Computed values

Formula & Symmetry & Case & lab value & Method & Result \\
\hline
B27 titanium monosilicide & - & +1% biaxial strain parallel to (001) & TiSi (Pnma): a = 6.55, b = 3.64, c = 4.99 Å (published cell of synthetic TiSi, on the paper's own axes); unstrained TiSi (FeB type, Pnma): density = 4.34 g/cm³ & r²SCAN & lattice parameter a 6.571 Å; b-axis length 3.670 Å; unit-cell parameter c 4.963 Å; D$_{calc}$ 4.215 g/cc; average distance from each atom to its closest neighbor 2.482 Å; shortest Ti–neighbor distance in the first coordination shell 2.562 Å \\
La$_2$MnCo$_2$ & Immm & - & - & r²SCAN & largest local spin moment inside an integration sphere 3.59 μB \\
AgCdGaF$_6$ & P$\bar{3}$1c & - & - & r²SCAN & distance to the convex hull 39 meV/atom; atomisation energy per atom 3.70 eV/atom; D$_{calc}$ 5.18 g/cc \\
NaAgSr2Cl6 & R3 & - & - & r²SCAN+rVV10 & density-of-states mass of conduction electrons 0.45 m₀; effective density of states in the conduction band at 300 K 7.6e+18 cm^-3; energy offset of the second conduction band from the first 1.94 eV; effective mass of a hole (m*$_h$) 13 m₀; density of states effective mass of holes 16 m₀; effective DOS N$_v$ (T = 300 K) 1.6e+21 cm^-3 \\
La$_2$Ni$_4$CuGe$_3$ & P$\bar{4}$m2 & - & - & r²SCAN & bandwidth of hyperbolic dispersion 0.00 eV; absorptive part ε$_2$ of the interband dielectric function averaged from 800 to 2500 nm 29 \\
Mo$_6$AlGe & Pm$\bar{3}$ & - & - & vdW-DF-cx & density of states within about 0.4 eV of the Fermi energy 0.464 states/eV per atom; energy relative to the composition-weighted average of Mo$_3$Ge and Mo$_3$Al in their Pm$\bar{3}$n forms -11.15 meV/atom \\
Fm$\bar{3}$m KCl(100) on Fm$\bar{3}$m RbH(100), coincidence cell 2 & - & - & - & r²SCAN+rVV10 & interface separation energy 0.368 J m-2; shortest interfacial contact distance 3.02 Å; interface dipole 0.570 eV \\
lithium potassium tungstate & Cc & - & - & r²SCAN & distance to the convex hull 0.0 meV/atom; atomisation energy per atom 5.51 eV/atom; D$_{calc}$ 4.09 g/cc; spin-orbit-corrected formation energy per atom -2.396 eV/atom \\
Sr$_2$SnTe$_3$Se & Ama2 & - & - & HSE06 & D$_{calc}$ 4.975 g/cc; average distance from each atom to its closest neighbor 2.796 Å; lattice parameter a 11.14 Å; b-axis length 11.47 Å; unit-cell parameter c 7.902 Å; d$_{avg}$ (Te site to first-shell neighbours) 2.737 Å \\
KReOBr$_4$ & C2/m & - & - & r²SCAN+rVV10 & Fermi-level DOS including spin-orbit effects 0.08 per eV per atom \\
Lu$_2$Y$_2$GaN$_5$ & R$\bar{3}$m & - & - & HSE06 & lowest optical phonon frequency at Γ (imaginary shown as negative) 51.63 cm^-1 \\
ordered Sn$_{0.25}$Si$_{0.75}$ & Imm2 & under uniaxial strain of +0.8% in the [001] direction & - & HSE06 & lowest optical phonon frequency at Γ (imaginary shown as negative) 51.40 cm^-1 \\